Computed values

We ran DFT (r2SCAN) on La3Pt4Si2 (space group C2/m) and found that its E<sub>f</sub> is -1.22 eV/atom.
We ran DFT (r2SCAN) on Ir<sub>5</sub>Ga<sub>2</sub>Si (space group Pbam, orthorhombic) and found that its number of electrons in occupied 3p states per Si atom is 2.7 and its E<sub>F</sub>-referenced center of mass of the occupied Si 3p partial DOS is -5.39 eV.
When the P6/mmm ZrB<sub>2</sub>(10-11)/P-4m2 AlInP<sub>2</sub>(112) [zincblende (110)] interface is calculated with r2SCAN+rVV10, the closest atomic contact across the interface is 1.96 Å and the interfacial dipole is -0.31 eV.
When BaPt2B (space group Ima2) is calculated with DFT (r2SCAN), the C11 is 178 GPa, the C12 is 77.7 GPa, the C13 is 62.2 GPa, the C22 is 125 GPa, the C23 is 85.4 GPa and the C33 is 103 GPa.
We ran r2SCAN+rVV10 on Sc<sub>2</sub>SbTe (space group R3m, rhombohedral) and found that its N(E<sub>F</sub>) with SOC is 0.76 per eV per atom.
We ran r2SCAN+rVV10 on Sr<sub>2</sub>CdAs<sub>2</sub> (space group Cmc2<sub>1</sub>, orthorhombic) and found that its average volume per atom is 28.5 Å^3/atom. When it is measured, the volume is 28.52 Å³/atom (150 K, diffraction).
We ran DFT (r2SCAN) on ZnK₂RbH₅ (space group I4/mcm) and found that its closest Zn–H contact distance is 1.65 Å, its closest K–H contact distance is 2.77 Å and its closest Rb–H contact distance is 2.84 Å.
When NdPdTl (space group P-62m, hexagonal) is calculated with DFT (r2SCAN), the spectral reflectance R(λ) at 450 nm is 51 %, the spectral reflectance R(λ) at 550 nm is 49 %, the spectral reflectance R(λ) at 633 nm is 55 % and the spectral reflectance R(λ) at 650 nm is 54 %.
When CaB3O4(OH)3·H2O (space group P21) is calculated with DFT (r2SCAN), the energy above the ground-state hull is 1 meV/atom, the atomization energy per atom is 5.31 eV/atom and the crystallographic density D<sub>x</sub> is 2.46 g cm⁻³. Experimentally, CaB3O4(OH)3(H2O) (colemanite, P21/c) has a density of 2.4194 g/cm³ (298 K, X-ray density, X-ray diffraction).
We ran r2SCAN+rVV10 on Ca2SnSe4 (space group Pbam) and found that its calculated direct band gap is 0.48 eV and its calculated band gap including spin-orbit coupling is 0.34 eV.
When a PbFI/TiNBr van der Waals heterostructure is calculated with r2SCAN+rVV10, the E<sub>b</sub> is 9.90 meV Å⁻², the interface spacing is 3.642 Å and the interfacial dipole is -0.015 eV.
We ran DFT (r2SCAN) on MgRuGa (space group Pmmm, orthorhombic) (+1.6% biaxial strain in the (100) plane) and found that its frequency of the lowest Γ-point optical mode (negative values denote imaginary frequencies) is 142.7 cm^-1.
When a PtTe<sub>2</sub>/MoS<sub>2</sub> van der Waals heterostructure is calculated with r2SCAN+rVV10 with HSE06 band edges (remark: this method failed a lab check: barrier for holes), the barrier height for holes going from the bottom layer to the top layer is -1.603 eV.
We ran DFT (r2SCAN) on Li3MnN2 (space group Ibam) and found that its K<sub>0</sub> is 85 GPa.
We ran HSE06 with spin–orbit coupling on holes in BaZnO2 (space group Cmcm) and found that its thermoelectric power at 600 K and a carrier density of 1e+18 cm⁻³ is 732 μV K⁻¹, its thermoelectric power at 600 K and a carrier density of 1e+19 cm⁻³ is 534 μV K⁻¹, its thermoelectric power at 600 K and a carrier density of 1e+20 cm⁻³ is 336 μV K⁻¹ and its thermoelectric power at 600 K and a carrier density of 1e+21 cm⁻³ is 148 μV K⁻¹.
When amorphous SiN (atomic ratio Si:N = 75:25, mass density 2.397 g cm⁻³) is calculated with r2SCAN+rVV10 (remark: a learned potential made the glass), the Young's modulus is 137.569 GPa, the average CN is 3.693, the bond length (mean) is 2.129 Å, the formation energy E<sub>f</sub> is -0.228 eV/atom and the P is -2.974 GPa.
We ran DFT (r2SCAN) on La<sub>2</sub>HgOsO<sub>8</sub> (space group C2/m, monoclinic) and found that its closest Os–O contact distance is 1.84 Å, its closest Hg–O contact distance is 1.97 Å and its closest La–O contact distance is 2.33 Å.
When Mn<sub>2</sub>Al<sub>2</sub>SiGe (space group Imma, orthorhombic) is calculated with DFT (r2SCAN), the crystallographic density D<sub>x</sub> is 5.090 g cm⁻³, the mean nearest-neighbor separation is 2.478 Å, the lattice parameter along the a axis is 5.401 Å, the b-axis lattice constant is 5.402 Å, the c lattice constant is 11.83 Å and the mean interatomic distance between germanium and its 9 nearest neighbouring atoms is 2.605 Å.
When NaFeO2 (space group Pna21) is calculated with vdW-DF-cx (remark: in its own antiferromagnetic order), the total magnetic moment per atom is 0.00 μ_B/atom. Measurements on NaFeO2 (R-3m) find a saturation moment per atom of 1.25 μB (in a saturating field, pulsed-field magnetization to 25 T).
When AgAuZn<sub>2</sub> (space group Cm, monoclinic) is calculated with DFT (r2SCAN), the E<sub>f</sub> is -0.13 eV/atom.
When Lu<sub>3</sub>Y<sub>13</sub>O<sub>24</sub> (space group C2, monoclinic) is calculated with r2SCAN shifted to the HSE06 gap, the n(0) is 1.89, the electronic part of the relative permittivity (ε<sub>el</sub>) is 3.58, the index of refraction n for 589 nm light is 1.92, the long-wavelength birefringence is 0.001, the birefringence (λ = 589 nm) is 0.002 and the V-number is 46.
When Ca<sub>2</sub>AlCrF<sub>10</sub> (space group P-1, triclinic) is calculated with SCAN0, the maximum atom-resolved spin moment is 2.864 Bohr magnetons.
When Y4Ga2S (space group C2/m) is calculated with DFT (r2SCAN), the C44 is 56.6 GPa, the C55 is 48.5 GPa, the C66 is 65.7 GPa, the C15 is 4.3 GPa, the C25 is 1.9 GPa and the C35 is -1.4 GPa.
We ran hybrid DFT (HSE06) on oxygen substituting for antimony (O<sub>Sb</sub>) in CdAlSbTe (space group R3m, rhombohedral) and found that its trap level E<sub>t</sub> − E<sub>v</sub> (+/-) is 0.86 eV and its trap depth E<sub>c</sub> − E<sub>t</sub> (+/-) is 0.92 eV.
We ran DFT (r2SCAN) on Hg4STe3 (space group R3m) and found that its E<sub>f</sub> is -0.16 eV/atom.
When Sc<sub>5</sub>Ga<sub>2</sub>Te (space group I4/mcm, tetragonal) is calculated with DFT (r2SCAN), the number of electrons in occupied 5s states per Te atom is 1.7, the E<sub>F</sub>-referenced center of mass of the occupied Te 5s partial DOS is -12.91 eV, the number of electrons in occupied 5p states per Te atom is 4.5 and the E<sub>F</sub>-referenced center of mass of the occupied Te 5p partial DOS is -4.77 eV.
When Nd3SbO7 (space group Cmcm) is calculated with DFT (r2SCAN) (remark: 4f levels left out), the dE_g/dP is 31.4 meV/GPa, the calculated dE_g/d ln V is -4.94 eV, the calculated hydrostatic deformation potential of the lowest direct gap (dE/d ln V) is -5.15 eV and the K is 157 GPa.
When BaPt (space group Cmcm, orthorhombic) is calculated with DFT (r2SCAN), the calculated electronic band gap is 0.00 eV.
When TlSbP<sub>2</sub>S<sub>6</sub> (space group P2<sub>1</sub>, monoclinic) is calculated with AMSET without the carriers' screening of phonons (r2SCAN's bands fitted to HSE06's, with spin-orbit coupling), the relative contribution of polar optical phonons to electron scattering in the pure crystal at 300 K is 98 %, the AMSET n-type PF_best/PF_worst at 300 K and the optimal doping for the best axis is 1.6, the AMSET-calculated best-axis power factor (PF) at 300 K, maximized over electron concentration is 1.8 μW/(cm K²), the electrical conductivity at an electron concentration of 10¹⁹ cm⁻³ and 300 K (AMSET) is 7 S/cm and the electron mobility at n = 10¹⁹ cm⁻³ and 300 K (AMSET) is 4 cm²/Vs.
When Cd<sub>2</sub>Pb<sub>2</sub>S<sub>2</sub>SeTe (space group Amm2, orthorhombic) is calculated with PET-OMat-S (machine-learned potential), the E<sub>f</sub> is -0.45 eV/atom.
We ran r2SCAN+rVV10 on PtC<sub>2</sub>O<sub>4</sub> (space group P2<sub>1</sub>/c, monoclinic) (remark: doubtful: two programs disagree under rev-vdW-DF2) and found that its b-axis lattice constant is 6.970 Å.
We ran r2SCAN+rVV10 on CuInTeS (space group I2<sub>1</sub>2<sub>1</sub>2<sub>1</sub>, orthorhombic) (at 300 K) and found that its κ<sub>lat</sub> is 5.4 W/m-K, its κ<sub>lat</sub> without phonon-isotope scattering is 5.5 W/m-K, its κ<sub>L</sub> at 100 nm grain size is 2.7 W/m-K, its lattice component of thermal diffusivity is 3.5 mm²/s, its volumetric heat capacity at constant volume is 1.56 MJ/(m³ K) and its anharmonic phonon linewidth as a percentage of phonon frequency (weighted by heat capacity) is 1.9.